First-principles data

Within MACE-MPA-0 (machine-learned potential), AgCuSn2 intermetallic [P-3m1, #164] is found to have a C44 of 23.13 GPa, a Hill-averaged Poisson ratio of 0.356, a polycrystalline longitudinal sound velocity of 3.216 km/s, a polycrystalline transverse sound velocity of 1.522 km/s and a Debye temperature (elastic) of 182.7 K.
Within MACE-MPA-0 (machine-learned potential), Ni3Y2S2 (nickel yttrium sulfide) [R-3m, #166] is found to have a C44 of 33.81 GPa, a Hill-averaged Poisson ratio of 0.341, a polycrystalline longitudinal sound velocity of 4.434 km/s, a polycrystalline transverse sound velocity of 2.180 km/s and a Debye temperature (elastic) of 280.7 K.
AsH6Li [R-3, #148] was studied in PET-MAD-S 1.6+D3(BJ) (machine-learned potential), where its C44 equals 16.37 GPa, its Hill-averaged Poisson ratio equals 0.162, its polycrystalline longitudinal sound velocity equals 3.788 km/s, its polycrystalline transverse sound velocity equals 2.406 km/s and its Debye temperature (elastic) equals 381.7 K.
Li2AuGa intermetallic [F-43m, #216] was studied in PBEsol, where its C44 equals 59.80 GPa and its Hill-averaged Poisson ratio equals 0.302.
Within PET-OMAD-S (machine-learned potential), CuTlTe2 (copper thallium telluride) [I-42d, #122] is found to have a C44 of 21.43 GPa, a Hill-averaged Poisson ratio of 0.345, a polycrystalline longitudinal sound velocity of 3.046 km/s, a polycrystalline transverse sound velocity of 1.482 km/s and a Debye temperature (elastic) of 158.2 K.
Within PET-MAD-S 1.6 (machine-learned potential), AlB2N2P [I-4m2, #119] is found to have a C44 of 189.8 GPa, a Hill-averaged Poisson ratio of 0.192, a H_V (empirical estimate) of 24.20 GPa, a polycrystalline longitudinal sound velocity of 11.52 km/s, a polycrystalline transverse sound velocity of 7.108 km/s and a Debye temperature (elastic) of 1107 K.
Ga3Ni2 intermetallic [P-3m1, #164] was studied in PET-OMAD-S (machine-learned potential), where its C44 equals 58.48 GPa, its Hill-averaged Poisson ratio equals 0.290, its polycrystalline longitudinal sound velocity equals 5.143 km/s, its polycrystalline transverse sound velocity equals 2.796 km/s and its Debye temperature (elastic) equals 389.8 K.
Within PBE, fluorite-type AuGa2 is found to have a C44 of 22.83 GPa, a Hill-averaged Poisson ratio of 0.391, a polycrystalline longitudinal sound velocity of 3.155 km/s, a polycrystalline transverse sound velocity of 1.336 km/s and a Debye temperature (elastic) of 166.2 K. Measurements on AuGa2 (Fm-3m) find a Debye temperature of 192 K (calorimetric, specific heat at 1.4-4.2 K).